Calculated properties

formula	symmetry	system	method	remark	result	experiment
tetragonal Rb$_{2}$NaNiF$_{6}$	I4/mmm	-	r2SCAN+U	the magnetic order is undecided	maximum local magnetic moment 0.91 μB; magnetization 0.08 T; FM stabilisation energy against the most favourable competing order 1 meV per magnetic atom	-
cubic Ag	Im$\bar{3}$m	-	DFT (PBE)	-	density of states N(E) averaged over approximately E$_{F}$ ± 0.2 eV 0.284 states/eV per atom; average Fermi velocity 13.87 10⁵ m/s; E − E$_{fcc}$ 30.88 meV/atom	-
Rh2GaSn2	P-3m1	-	DFT (r2SCAN)	-	formation energy per atom -0.49 eV per atom	-
triazine-based graphitic C$_{3}$N$_{4}$	P$\bar{6}$m2	-	hybrid DFT (HSE06)	-	computed band gap E$_{g}$ 2.97 eV	-
monoclinic Bi$_{2}$AlI$_{5}$	P2$_{1}$/m	-	r2SCAN+D4	-	formation energy per atom -0.51 eV per atom	-
TiMo	P21/m	-	DFT (PBE)	-	density of states N(E) averaged over approximately E$_{F}$ ± 0.2 eV 1.132 states/eV per atom; average Fermi velocity 3.296 10⁵ m/s	-
SnS$_{2}$	-	2D slab, two layers, turned 180°, S over a deeper S	DFT (LDA)	-	binding energy per unit area between the two layers 0.173 J/m^2	-
cubic CsAlSiO$_{4}$	F$\bar{4}$3m	temperature: 300	self-consistent phonons (a learned potential corrected by r2SCAN, on DFT's structure as the potential relaxed it when warm)	-	static frequency of the softest supercell mode at 300 K from SCPH with an r2SCAN-corrected MLIP 60 cm-1; static-limit frequency of the lowest-lying mode that doubles the unit cell, from SCPH at 300 K with a machine-learned potential corrected to the r2SCAN level 60 cm-1; static frequency of the lowest Γ-point optical phonon at 300 K from SCPH with an r2SCAN-corrected potential 114 cm-1; static frequency of the softest zone-centre optic mode, when that mode is polar, from SCPH at 300 K using an r²SCAN-corrected interatomic potential 114 cm-1; σ^A (300 K, SCPH, r²SCAN-corrected ML potential) 0.19; volume at 300 K from SCPH with an r2SCAN-corrected machine-learned potential 16.84 Å³/atom	CsAlSiO4 (Pna21): volume 16.22 Å³/atom (diffraction)
rhombohedral Li$_{2}$Cu$_{5}$S$_{5}$	R3m	-	DFT (r2SCAN)	-	density 4.29 g/cc; crystal binding energy relative to isolated atoms 3.66 eV per atom; electronic DOS g(E$_{F}$) 0.65 per eV per atom	-
monoclinic La$_{2}$CdZrO$_{6}$	P2$_{1}$/c	-	DFT (r2SCAN)	-	magnetic moment per atom 0.00 Bohr magnetons per atom	-
trigonal Sn$_{2}$SBr$_{2}$	P$\bar{3}$m1	-	DFT (r2SCAN)	-	electronic part of the relative permittivity (ε$_{el}$) 7.99	-
rhombohedral MgAg$_{4}$Cd$_{3}$	R$\bar{3}$m	wavelength: 633, thickness: 10	DFT (PBEsol)	-	b* -3; chroma 3; solar absorptivity of a planar surface 18 %; T$_{vis}$ (daylight, 10 nm thick film) 24 %; spectral width of the hyperbolic region 0.00 eV; 633 nm reflectivity contrast between light polarizations 5 points	-